| compound | symmetry | system | method | remark | result | observed |
|---|---|---|---|---|---|---|
| cubic Co2MnSi(211) grown on monoclinic lanthanum oxyorthosilicate (10-1) | - | - | r2SCAN+rVV10 | this method failed a lab check: work of separation | work of separation per unit area 1.22 J/m^2 | - |
| tetragonal Ba2NF | I41/amd, tetragonal | - | hybrid DFT (HSE06) | - | calculated smallest direct band-gap energy Eg,dir 1.21 eV; calculated band-gap energy (incl. SOC) 1.15 eV | - |
| BaCuAs | P-6m2 | - | AM05 | - | lowest optical phonon frequency at Γ (imaginary shown as negative) 105.2 cm^-1 | - |
| monolayer α-In2Se3 (octahedral In down) on Sb(0001) | - | - | r2SCAN+rVV10 with HSE06 band edges | this method failed a lab check: a barrier's change between two contacts, against spectra | n-type barrier height -0.432 eV; p-type barrier height 1.969 eV | - |
| tetragonal barium metaplumbate | - | - | DFT (r2SCAN) | - | E_above_hull 0.0 meV per atom; cohesive energy 4.59 eV per atom; calculated density 8.27 g/cm^3; ΔHf (incl. SOC) -1.863 eV per atom | BaPbO3 (perovskite, Pm-3m): density 8.3 g/cm³ |
| PbSb2O6-type SrSb2O6 | P-31m | - | DFT (r2SCAN) | - | single-axis rms displacement u_rms (Sr, 298 K) 0.087 Å; single-axis rms displacement u_rms (Sb, 298 K) 0.066 Å; single-axis rms displacement u_rms (O, 298 K) 0.087 Å | - |
| rhombohedral thallium magnesium sulfide Tl2Mg2S3 | R-3m, rhombohedral | - | DFT (r2SCAN) | - | modulus of rigidity 14 GPa; tensile modulus 34 GPa | - |
| rhombohedral manganese chromium selenide Mn3CrSe6 | R-3, rhombohedral | - | DFT (r2SCAN) | metallic, and in good metals electrons carry most of the heat | B/G 1.94; vl 3.98 km s⁻¹; S-wave velocity VS 2.20 km s⁻¹; average sound velocity 2.45 km s⁻¹; TD 264 K; κph,min 0.61 W/m·K | - |
| rhombohedral strontium copper silicide Sr2CuSi | R3m, rhombohedral | (11-20)-oriented surface, 4.2 Å thick layer | DFT-PBEsol | - | specific surface energy 0.7 J/m^2 | - |
| rhombohedral intermetallic Mg4AuZn3 | R-3m, rhombohedral | - | hybrid DFT (HSE06) | doubtful: it includes the strain energy of another functional's geometry | ΔEf -0.2 eV per atom | - |
| BaSrMg2F8 | I-4 | - | DFT (r2SCAN) | - | elastic modulus c11 90.8 GPa; elastic modulus c12 58.3 GPa; elastic modulus c13 41.8 GPa; elastic modulus c33 81.1 GPa; elastic modulus c44 18.6 GPa; elastic modulus c66 22.5 GPa | - |
| hexagonal Sc2SbTe | P-6m2, hexagonal | - | DFT (LDA) | - | calculated E_gap 0.0 eV | - |
| TiFePd2 | P4/mmm | - | DFT (r2SCAN) | - | Js 0.37 T; spin polarization of the density of states at the Fermi level -86 % | - |
| rhombohedral rubidium tin oxide Rb2Sn2O3 | R-3m, rhombohedral | - | hybrid DFT (HSE06) | - | ε_inf 4.23; refr. index 2.06; optical anisotropy Δn 0.131; reflectivity below the band gap 0.120; electronic polarizability αe 20.2 Å³ per formula unit | - |
| tetragonal scandium titanium rhodium boride Sc2TiRh5B2 | P4/mbm, tetragonal | (311)-oriented surface, half a layer of Rh termination above ScRhB | DFT (r2SCAN) | - | mean in-plane tensile surface stress 2.1 N/m | - |
| cubic titanium gallium oxide Ti6Ga2O | Fm-3m, cubic | - | DFT (r2SCAN) | - | modulus of rigidity 60 GPa; tensile modulus 159 GPa | - |
| tetragonal radium actinium palladium oxide RaAc2PdO5 | P4/mbm, tetragonal | - | DFT (r2SCAN) | - | basal-plane hole effective mass 7.1 mₑ; mh* (∥ c) 1.8 mₑ | - |
| triclinic Mn3(P2O7)2 | P-1, triclinic | - | r2SCAN+U | - | modulus of rigidity 23.9 GPa; tensile modulus 58.5 GPa; Poisson's ratio 0.22; calculated density 3.10 g/cm^3; bulk modulus 13.7 GPa; AU 15 | - |
| orthorhombic calcium iron oxide Ca3Fe2O7 | Cmc21, orthorhombic | - | r2SCAN+U | - | calculated E_gap 0.0 eV | - |
| hexagonal yttrium rhodium zinc silicide Y3Rh9Zn3Si2 | P-62m, hexagonal | - | DFT (r2SCAN) | - | Rh–Si nearest-neighbor distance 2.37 Å; Rh–Zn nearest-neighbor distance 2.61 Å; Y–Rh nearest-neighbor distance 2.77 Å | - |
| tetragonal dicalcium manganate | I4/mmm, tetragonal | gap: own, wavelength: 248, period: 100, width: 30, height: 150 | r2SCAN with the gap of VASP's r2SCAN, with independent particles | - | film n at 248 nm 2.01; film extinction coefficient at 248 nm 0.68 | - |
| orthorhombic potassium niobate | - | - | DFT (r2SCAN) | - | conduction-band effective mass 0.59 mₑ | - |
| InAlSb2 | I-42d | - | GLLB-SC | - | calculated E_gap 1.2 eV | - |
| wurtzite-derived Mg2PN3 | - | - | HSE06+D3 | - | calculated E_gap 5.3 eV | optical gap 5.0 eV (at an unstated temperature, by diffuse reflectance spectroscopy) |
| hexagonal tungsten nickel phosphide WNiP | P-62m, hexagonal | -1.2% uniaxial deformation along [0001] | DFT (r2SCAN) | - | calculated E_gap 0.0 eV | - |
| monoclinic ScSb3S6 | P21/m, monoclinic | - | r2SCAN + spin-orbit coupling | The undoped crystal's own electrons and holes change the coefficient by 10 μV/K or more up to 10¹⁸ per cm³ at 900 K, and the second set's often at heavier doping and lower temperature too. Those values hang on the gap, and on giving electrons and holes the same relaxation time. r2SCAN usually makes a gap too narrow. HSE06 gives these bands a gap of 1.38 eV | Seebeck coefficient S of the undoped material at 600 K -143 uV/K; Seebeck coefficient S of the undoped material at 900 K -89 uV/K | - |
| monoclinic potassium lithium plutonium oxide KLi2Pu2O7 | C2/m, monoclinic | - | DFT (r2SCAN) | - | ΔEf -2.6 eV per atom | - |
| orthorhombic sodium cerium sulfide Na5CeS4 | Immm, orthorhombic | - | r2SCAN+rVV10 | - | mean Bader charge on sodium atoms 0.84 e; mean Bader charge on cerium atoms 1.87 e; mean Bader charge on sulfur atoms -1.51 e | - |
| orthorhombic barium nickel oxide BaNiO2 | Cmcm, orthorhombic | - | r2SCAN+U | - | E_above_hull 22 meV per atom; calculated density 6.03 g/cm^3 | - |
| orthorhombic ordered Au7In0.5Al0.5 | Amm2, orthorhombic | - | DFT (r2SCAN) | - | Au 5d PDOS at EF (states/eV/Au atom) 0.090; In 5s PDOS at EF (states/eV/In atom) 0.11; In 5p PDOS at EF (states/eV/In atom) 0.40; Al 3p PDOS at EF (states/eV/Al atom) 0.40 | - |
| Ba2Sr2BiSbO | I4mm | - | r2SCAN shifted to the HSE06 gap + spin-orbit coupling | - | calculated excess of the optical onset over the energy gap 0.07 eV; energy at which direct absorption first reaches 10 per micrometre 2.13 eV; α_dir(589 nm) 9.4 per μm; ideal solar cell efficiency for a 0.5 μm thick absorber with direct absorption only 17.5 % | - |
| ZnSe | R3m | - | DFT (r2SCAN) | - | E_above_hull 0.0 meV per atom; cohesive energy 2.85 eV per atom; calculated density 5.27 g/cm^3 | ZnSe (F-43m): cohesive energy 2.58 eV per atom (heats of formation), density 5.265 g/cm³ |